Calculated properties

When the Mg_Sc defect in N6 Sc1 Y5 [C2/m] (at the chemical potential limit most favorable to the defect) is calculated with r2SCAN with HSE06 band edges, the defect formation energy at mid-gap is 0.94 eV.

We ran r²SCAN on O6 Pa1 Pb2 Sc1 [C2/m] and found that its formation energy is -2.77 eV/atom.

When electrons in SrLa2O4 [Cmcm] is calculated with HSE06 with spin–orbit coupling, the S at carrier concentration 1e+18 cm⁻³ and T = 300 K is -477 μV K⁻¹, the S at carrier concentration 1e+19 cm⁻³ and T = 300 K is -282 μV K⁻¹, the S at carrier concentration 1e+20 cm⁻³ and T = 300 K is -112 μV K⁻¹ and the S at carrier concentration 1e+21 cm⁻³ and T = 300 K is -28 μV K⁻¹.

We ran r²SCAN on Ba2 Co1 Cu2 O7 Y1 [Pmmm] and found that its average volume per atom is 13.4 Å³ per atom.

We ran r²SCAN on F6 Pa1 Rb2 [P4_2/mnm] and found that its onset of opposite-spin states below the top of the valence band is 5.50 eV and its E_CBM(opposite spin) − E_CBM is 0.05 eV.

We ran r²SCAN on a (20-21) slab of Cr1 Ge1 Ti1 [P-62m] and found that its work function φ is 4.15 eV.

We ran an estimate of Ce³⁺'s light (PBEsol ΔSCF and a learned potential's force constants, scaled to measurement) on B3 Ba2 Ca1 N6 Na1 Sr1 [C2/m] (site: Sr) and found that its estimated photon energy of 5d → 4f emission from trivalent cerium is 2.38 eV.

We ran GGA-PBEsol on Au1 Fe1 Sb4 [P2/m] (-3% equibiaxial strain in (001)) and found that its average volume per atom is 21.5 Å³ per atom.

We ran r2SCAN+U on Cd1 F9 K3 Ni2 [P-3m1] and found that its number of 2p electrons per fluorine atom in filled states is 5.8 and its barycentre of the filled part of the F 2p band referenced to the valence band edge Ev is -2.42 eV.

When conduction electrons in chalcopyrite MgSnAs2 is calculated with HSE06 with spin–orbit coupling, the maximum S²σ/τ at 300 K is 1.2 ×10¹⁰ W/(m K² s), the maximum S²σ/τ at 600 K is 7.1 ×10¹⁰ W/(m K² s) and the maximum S²σ/τ at 900 K is 24 ×10¹⁰ W/(m K² s).

When Al2 Au2 Pd1 [Cmc2_1] is calculated with r²SCAN, the colour parameter L* is 80, the CIE 1976 a* coordinate is 0.00, the CIE b* is 0.00 and the chroma C* is 0.00.

We ran HSE on delafossite KCeS2 and found that its calculated min. direct gap is 2.97 eV.

We ran r²SCAN on Sn1 Ta3 [Pm-3n] and found that its bare intraband plasma frequency ħω_p is 3.89 eV, its lowest plasmon energy ħω_pl is 19.63 eV, its αs (opaque sample) is 44 %, its luminous transmittance T_lum for a 10 nm thin film is 18 % and its average interband ε₂ between 800 and 2500 nm is 32.

We ran r²SCAN on trinickel phosphide (Ni3P) [Cmcm] and found that its mean Ni on-site force constant is 158 N/m and its mean P on-site force constant is 236 N/m.

We ran HSE on Al1 In1 S2 [Pnma] (at the lattice parameters of InAlSe2) and found that its calculated Eg is 1.77 eV.

When the H_i defect in Al1 Ga1 Sb2 [I-42d] (at the chemical potential limit most favorable to the defect) is calculated with r2SCAN+rVV10 with HSE06 band edges, the formation energy in the +1 charge state with the Fermi level at the valence band maximum is 1.53 eV and the formation energy in the -1 charge state with the Fermi level at the valence band maximum is 2.29 eV.